Simulation summary

[HSE06] kermesite (Sb2OS2) (P-1), N on O's site, site 2i at 0.07 0.91 0.07: (3+/2+) CTL above the VBM = 0.23 eV, (3+/2+) CTL below the CBM = 1.73 eV
[r2SCAN] CuZn2AlSe4 (I-42m): direction-averaged hole mass mh (harmonic mean) = 0.441 m0
[r2SCAN] Zr4NbRh3 (P4/mmm): principal component of the electric field gradient at the niobium site = 10.3 ×10²¹ V/m², EFG asymmetry parameter η at the Nb site = 0.00, magnitude of e²qQ/h at the Nb site = 79.3 MHz, max. NQR freq. (Nb) = 13.2 MHz
[r2SCAN] F5 O2 Sc3 (Pnma): Sc-projected mean phonon frequency = 290 cm⁻¹, O-projected mean phonon frequency = 466 cm⁻¹, F-projected mean phonon frequency = 307 cm⁻¹
[r2SCAN] Ba2 Sn7 (R-3m): barium 5d density of states at the Fermi energy per eV per barium atom = 0.51, tin 5s density of states at the Fermi energy per eV per tin atom = 0.11, tin 5p density of states at the Fermi energy per eV per tin atom = 0.45
[RPA@r2SCAN] P1 V1 (P-6m2): relative energy E_rel vs. the NiAs-type polymorph = 21.83 meV/atom
[r2SCAN] Mg1 Sn2 (C2/m): formation energy = 0.1 eV/atom
[PBEsol] AgBSe2 (Cc), at 4 GPa: lowest zone-center optical phonon frequency (negative if imaginary) = 47.97 cm⁻¹
[r2SCAN+U] Fe1 O6 V2 (C2/m), T = 600 K: κL along a in a single 100 nm grain = 2.1 W/m-K, lattice thermal conductivity along the b axis within a single 100 nm grain = 3.9 W/m-K, single-grain lattice thermal conductivity κl (c axis, 100 nm grain) = 2.0 W/m-K
[r2SCAN] Co3 Cu3 Se8 (R-3m): formation energy = -0.3 eV/atom
[PBEsol] Mg1 P1 (I4/mmm) (remark: without LO-TO splitting): top zone-centre optical mode = 470 cm⁻¹
[r2SCAN+rVV10] C8H7Cl2NO (P21/c): formation energy = -0.2 eV/atom
[r2SCAN+rVV10] Be1 Br6 Mg2 (C2/c): formation energy = -1.4 eV/atom
[PBEsol] Ca1 Ir2 Sc1 Ta1 (I-4m2): lowest zone-center optical phonon frequency (negative if imaginary) = 109.4 cm⁻¹, phonon resistivity ρph perpendicular to c at T = 300 K = 62.36 micro-ohm cm, phonon-limited resistivity along the c axis at 300 K = 45.71 micro-ohm cm, dimensionless electron–phonon coupling λel-ph = 0.402, electron mean free path λ (300 K) = 4.759 nm
[r2SCAN] PdCu3 on O-terminated diamond(001): energy per unit interface area = -0.69 J m⁻²
[BEEF-vdW] β-SnTe: volume = 34 Å3/atom [measured: volume 31.45 Å³/atom (diffraction)]
[HISS+SOC] LiLuF4 (I41/a), (101) surface, 9.2 Å film: surface electron affinity χ = 1.2 eV
[r2SCAN] Pb1 Pd1 Pr1 (P-62m): density of electronic states at εF = 0.37 per eV per atom
[r2SCAN+U] Ge1 O4 U1 (I41/amd): formation energy = -2.8 eV/atom
[LAK] Fe1 Mg1 N1 Ni2 (P4/mmm): density of states within about 0.2 eV of the Fermi energy = 0.409 states/eV per atom, spin polarisation near the Fermi level = -37.85 %, largest local magnetic moment (spin contribution) = 2.761 Bohr magnetons
[r2SCAN] B4 La1 V1 (P6/mmm): density of electronic states at εF = 0.20 per eV per atom
[LDA] Cr6NiPt (Pm-3): theoretical band-gap energy = 0.0 eV
[r2SCAN+rVV10] C11H15FN2O5 (C2): E_hull = 236 meV/atom, cohesive energy = 4.68 eV/atom, density = 1.52 g/cm^3
[r2SCAN] Fe1 Ir2 W1 (Cmcm): max. atomic moment = 2.50 Bohr magnetons, saturation magnetic polarisation Js = 0.00 T, unsigned degree of spin polarisation at EF = 0.00 %, lowest energy among non-FM spin configurations, referenced to FM = -128 meV per magnetic atom
[r2SCAN+U] Ca1 Cu4 O24 Re3 Sr8 (Pm-3m): minimum Re–O interatomic distance = 1.83 Å, minimum Cu–O interatomic distance = 1.96 Å, minimum Ca–O interatomic distance = 2.16 Å, minimum Sr–O interatomic distance = 2.62 Å
[HSE06] Al1 S4 Y5 (I4/m): theoretical band-gap energy = 0.0 eV
[r2SCAN] SmEuCuS3 (Pnma): principal component of the electric field gradient at the europium site = -3.49 ×10²¹ V/m², EFG asymmetry parameter η at the Eu site = 0.34, magnitude of e²qQ/h at the Eu site = 76.3 MHz, max. NQR freq. (Eu) = 22.4 MHz, principal component of the electric field gradient at the copper site = -0.98 ×10²¹ V/m², EFG asymmetry parameter η at the Cu site = 0.08
[r2SCAN] O1 Sc3 Zn1 (Pm-3m): formation energy = -1.5 eV/atom
[BLYP] Cu1 F1 (F-43m): theoretical band-gap energy = 0.0 eV
[r2SCAN with HSE06 band edges] Ba3 O7 Ti2 (Fmm2), V(Ba) defect, direct coordinates 0 0.18 0.0, Wyckoff symbol 8c (remark: further charges may be stable): emission bandwidth at 300 K for electron capture by a center of charge -1 = 0.67 eV
[mBEEF] RbHgBiBr6 (P312), (11-20) surface, 3.7 Å film: theoretical minimum vertical band gap = 3.162 eV
[HSE06] Ba1 Hf1 O8 P2 (C2/m): theoretical Eg (direct) = 6.96 eV